Calculated properties

| crystal | symmetry | system | functional | V/N [A^3/atom] | lab value |
|---|---|---|---|---|---|
| NiRuIr2 | P4/mmm | - | r2SCAN meta-GGA | 13 | - |
| Hf2LaNaO6 | R3, no. 146 | - | SevenNet-l3i5 (machine-learned potential) | 14 | - |
| BaSbO2Cl | Cmcm, no. 63 | - | r²SCANh | 21 | volume = 20.63 Å³/atom (diffraction) |
| La3Cu4Au2 | C2/m | - | r2SCAN meta-GGA | 22 | - |
| Y4BeI5 | C2/m | - | r²SCAN+rVV10 | 32 | - |
| VAgSrO4 | P21/m, no. 11 | - | r2SCAN meta-GGA | 15 | - |
| Ca3NF3 | Pm-3m | - | r2SCAN meta-GGA | 16 | - |
| Al3InN3P | Pm, no. 6 | - | DFT-LDA | 13 | - |
| BaS2 | C2/c | - | r2SCAN meta-GGA | 30 | volume = 29.04 Å³/atom (diffraction) |
| ScPdNiIn | F-43m | - | TPSS | 16 | - |
| Al4NAs3 | Amm2, no. 38 | under 2 GPa | PET-MAD-S 1.6 (machine-learned potential) | 19 | - |
| AlGaPAs | Pmm2, no. 25 | - | DFT (PBEsol) | 22 | - |
| AlRhRuV | F-43m, no. 216 | - | r2SCAN meta-GGA | 13 | - |
| RuNaFr2F6 | Fm-3m, no. 225 | - | r2SCAN meta-GGA | 18 | - |
| Ga2AlNAs2 | Imm2, no. 44 | - | mBEEF | 18 | - |
| In4AgNi | P4/mmm, no. 123 | - | r2SCAN meta-GGA | 22 | - |
| Au2ScAgSi2 | Amm2, no. 38 | - | r2SCAN meta-GGA | 18 | - |
| CrRbS2O8 | P-3, no. 147 | - | MACE-MPA-0 (machine-learned potential) | 15 | - |
| Ru6W4O27 | C2/m | - | r²SCAN+U | 21 | - |
| full-Heusler AuBa2Sb | - | biaxially strained by +3% in the (001) plane | TM | 35 | - |
| Sr2CuO3 | Immm | -1% biaxial strain in the (010) plane | r2SCAN meta-GGA | 14 | unstrained Sr2CuO3 (Immm): volume = 14.54 Å³/atom (diffraction) |
| KAgO2 | Pmmm | -1% biaxial strain in the (001) plane | AM05 | 16 | - |
| SrCu3Mn4O12 | Im-3 | - | r²SCAN+U | 10 | - |
| Cu2RhMg3 | P-3m1, no. 164 | - | r2SCAN meta-GGA | 15 | - |
| Al2SiSe | I-42d | - | DFT (PBEsol) | 23 | - |
| Zr2GeN | P63/mmc, no. 194 | - | r²SCAN+rVV10 | 16 | - |
| CuPt5P | P4/mmm, no. 123 | ε_[100] = -2.4%, uniaxial | PET-MAD-S 1.6 (machine-learned potential) | 15 | - |
| Cr2C | Fddd, no. 70 | biaxially strained by -3% in the (001) plane | r2SCAN meta-GGA | 8 | - |
| InHf2C | R-3m, no. 166 | - | DFT (PBEsol) | 17 | - |
| Cr4Al | I4/m | - | r2SCAN meta-GGA | 13 | - |
| Zn2WTi3 | P4/mmm, no. 123 | - | r2SCAN meta-GGA | 16 | - |
| CrEuPoO6 | P-31c, no. 163 | - | r2SCAN meta-GGA | 13 | - |